DFT results

1. tetragonal YWO3N in P41: HSE06, on the structure from r²SCAN optical dielectric constant ε_∞ calculated with HSE06 4.61
2. monoclinic PbSiO3 in P2/c: HSE06, on the structure from r²SCAN0 optical dielectric constant ε_∞ calculated with HSE06 3.50
3. monoclinic ordered Sr0.5Ca0.5O2 in C2/m: HSE06, on the structure from r²SCAN optical dielectric constant ε_∞ calculated with HSE06 3.02
4. orthorhombic GeS in Cmcm: HSE06, on the structure from rev-vdW-DF2 optical dielectric constant ε_∞ calculated with HSE06 17.00; vs experimental value: GeS (Pnma): electronic permittivity 14.8 (along c)